Computed values

1. Ba2Cd2Au4ZnCu (C222): r2SCAN meta-GGA energy of formation -0.47 eV/atom
2. ScPtAg (Cmcm): r2SCAN meta-GGA colour CIELAB (L*) 76, colour CIELAB (a*) -2, colour CIELAB (b*) 10, colour CIELAB (C*) 10
3. orthorhombic K2SO4 (Pnma, #62): r2SCANh volume 15.3 Å³/atom; vs experiment: volume = 15.50 Å³/atom (diffraction)
4. C (Fd-3m): DFT (PBEsol) mean lattice thermal conductivity at 300 K 2333 W/(m K), mean lattice thermal conductivity at 300 K with a single isotope of each element 3229 W/(m K); vs experiment: thermal conductivity = 2000 W/(m K) (diamond, 293 K)